Task: estimate the r²SCAN result for V5GaC2 [Immm].
Answer: B0 230 GPa

Q: What does rev-vdW-DF2 give for La2PtSe [No. 166]?
A: The elastic constant C13 is 52.70 GPa, the elastic constant C33 is 115.0 GPa, the elastic constant C44 is 27.89 GPa, the νH is 0.320, the longitudinal sound speed in the polycrystalline material is 3.643 km s⁻¹ and the isotropic aggregate VS is 1.874 km s⁻¹.

Q: What does r²SCAN with HSE06 band edges give for Al on Sn's site in ZnSn2O5 [Cmcm]?
A: The zero-phonon line for electron capture in charge state 0 is 1.66 eV, the lattice relaxation energy for electron capture by the 0 charge state is 0.96 eV, the average phonon energy for electron capture in charge state 0 is 63 meV, the Huang–Rhys factor S (lower bound, electron capture, q = 0) is 15.2, the classical barrier for nonradiative electron capture in the 0 charge state is 0.13 eV and the emission peak energy for radiative electron capture in charge state 0 is 0.70 eV.

Q: What does r²SCAN+rVV10 with HSE06 band edges give for a Mg monovacancy (V_Mg) in BaMg2Sb2 [No. 164]?
A: The (-1/-2) defect level above the top of the valence band is 0.29 eV and the (-1/-2) defect level below the bottom of the conduction band is 1.07 eV.

Task: estimate the r²SCAN+rVV10 result for a two-dimensional structure of NbFeS5 [No. 11] (thickness 1 layer).
Answer: energy of cleavage 0.35 J/m²

Task: estimate the r²SCAN result for Ba2Pt2GaSn3 [No. 8].
Answer: Ga-site Vzz 7.85 ×10²¹ V/m², asymmetry parameter η of the Ga EFG tensor 0.04, magnitude of e²qQ/h at the Ga site 32.5 MHz and highest nuclear quadrupole resonance frequency of gallium 16.2 MHz

Measurements on unstrained CaSiO3 (P-1) find a volume of 13.23 Å³/atom (diffraction).
Task: estimate the r²SCAN+D3(BJ) result for davemaoite (CaSiO3) [No. 221] (ε_biax = +4.5% in the (110) plane).
Answer: atomic volume 9.7 Å^3/atom

Q: What does r²SCAN give for Ag4AuGa [No. 38]?
A: The calculated band gap in the presence of spin-orbit coupling is 0.00 eV.